First-principles data

orthorhombic MoO3(100) covered by hexagonal Mo2GaC(0001) | r²SCAN+rVV10 (remark: this method failed a lab check: work of separation) | interface separation energy: 2.12 J m⁻²
Zn2OS (No. 122) | DFT (r2SCAN) | mass-specific isochoric heat capacity at 298 K: 0.478 J/g·K
C9H11Cu2N15 (No. 2) | r²SCAN+rVV10 shifted to the HSE06 gap | principal refractive index at 589 nm (45° from b): 1.67 | refractive index (589 nm, 46° from c): 1.89 | principal refractive index at 589 nm (46° from b): 2.04
AlAsO4 (I-4) | AFQMC on cohesion (with the RPA's size correction) | cohesive energy from auxiliary-field quantum Monte Carlo: 5.17 eV/atom | correlation fraction of the cohesive energy (E_coh^corr/E_coh): 39 %
Cu7Te4 (P-3m1) | r²SCAN+rVV10 | ρ: 7.50 g/cc | energy above the convex hull of competing phases: -8 meV per atom | cohesive energy: 3.61 eV/atom | density of states at the Fermi energy: 0.27 per eV per atom
Y2Mg3Ag2 (No. 12) | DFT (r2SCAN) | distance between the nearest magnesium and silver atoms: 2.76 Å | distance between the nearest yttrium and silver atoms: 3.01 Å
SrPt2Al5 (Immm) | DFT (r2SCAN) | hyperbolic window width: 0.00 eV | absorptive part ε2 of the interband dielectric function averaged from 800 to 2500 nm: 32
Zr6Fe5Co (Immm) | DFT (r2SCAN) | Zr 4d PDOS per atom integrated over occupied states: 3.2 | occupied Zr 4d band center relative to the Fermi level: -2.21 eV | Fe 3d PDOS per atom integrated over occupied states: 6.9 | occupied Fe 3d band center relative to the Fermi level: -1.65 eV | Co 3d PDOS per atom integrated over occupied states: 7.8 | occupied Co 3d band center relative to the Fermi level: -2.32 eV
Y2Au3GaAl4 (No. 115) | PBEsol with spin–orbit coupling | root-mean-square Fermi velocity: 0.66 ×10⁶ m/s | ħω_ln: 11 meV | α²F(ω)/ω-weighted RMS phonon energy: 18 meV | Eliashberg function moment 2∫ω α²F(ω) dω: 130 meV² | phonon energy ħω where cumulative λ(ω) reaches λ/2: 11 meV | maximum phonon energy: 46 meV
Ac4B4Br5 (No. 12) | r²SCAN+rVV10 | VLT (10 nm film): 62 % | hyperbolic window width: 0.57 eV | absorptive part ε2 of the interband dielectric function averaged from 800 to 2500 nm: 7.0
K2PtS2 (No. 71), T = 300 K | DFT (r2SCAN) | median speed of heat-carrying phonons along the highest-κ direction: 2.4 km/s | median phonon scattering time for heat-carrying modes in the direction of best heat conduction: 5.6 ps
NaAlSe2 (No. 122), [110] axis strained uniaxially by +0.8% | DFT (PBEsol) | volume per atom: 25.8 Å3/atom [observed: unstrained NaAlSe2 (C2/c): volume 24.88 Å³/atom (diffraction)]
Ta2MoTe6 (No. 12) | r²SCAN+D4 | energy per unit area required to peel a layer from the bulk: 19.03 meV/Å²
C10H10Cl2N6O (No. 2) | r²SCAN+rVV10 | N 2p PDOS per atom integrated over occupied states: 3.4 | occupied N 2p band centre relative to the VBM: -5.24 eV | Cl 3p PDOS per atom integrated over occupied states: 5.1 | occupied Cl 3p band centre relative to the VBM: -3.34 eV
ordered Cd0.5Zn0.5Te (No. 1), point defect Li(Zn) (site 1 of 3), 1 in every 6 substituted | PET-OMat-S (machine-learned potential) | energy of substitution: -0.43 eV
Fe2O3 (No. 33), T = 600 K | r²SCAN+U | cubic anharmonic force as a percentage of the harmonic force at classical thermal displacements: 23 | four-phonon share of heat-carrying phonon scattering in per cent: 27 | wave-like tunneling share of κL in percent: 45
cubic RbI(100) contacted by orthorhombic ScGe(001) | r²SCAN+rVV10 with HSE06 band edges (remark: this method failed a lab check: a barrier's change between two metals on one substrate) | n-type Schottky barrier: 1.11 eV | p-type Schottky barrier: 3.49 eV
ordered Hf1.5Zr0.5Ni2GaSb (No. 5), uniaxially strained by +2.4% along [001], zero transverse strain | DFT (r2SCAN) | elastic strain energy: 7.587 meV per atom | stress along the uniaxial loading direction (positive for tension): 5.727 GPa
Mg2CdWO6 (P21) | DFT (r2SCAN) | modulus of rigidity (G): 75 GPa | modulus of elasticity in tension: 194 GPa
Sn(PO4)F (No. 62) | DFT (r2SCAN) | Sn-projected ⟨ωph⟩: 218 cm-1 | P-projected ⟨ωph⟩: 655 cm-1 | O-projected ⟨ωph⟩: 518 cm-1 | F-projected ⟨ωph⟩: 312 cm-1
SrAg3In4 (P4/mmm) | DFT (r2SCAN) | volume per atom: 24.9 Å3/atom
KGaP4O12 (C2/m) | DFT (r2SCAN) | principal component of the electric field gradient at the potassium site: 1.08 ×10²¹ V/m² | (Vxx − Vyy)/Vzz at the K site: 0.92 | K quadrupolar coupling constant CQ (absolute value): 1.58 MHz | highest-frequency K NQR line: 0.895 MHz | principal component of the electric field gradient at the gallium site: -2.85 ×10²¹ V/m² | (Vxx − Vyy)/Vzz at the Ga site: 0.81
Li2Hf4Te9 (No. 150) | r²SCAN+rVV10 | volume per atom: 29.0 Å3/atom
Sb2Te3/GaTe vdW heterojunction | r²SCAN+rVV10 | adhesion energy: 13.2 meV/Å² | d_int: 3.75 Å | interlayer dipole step: 0.0607 eV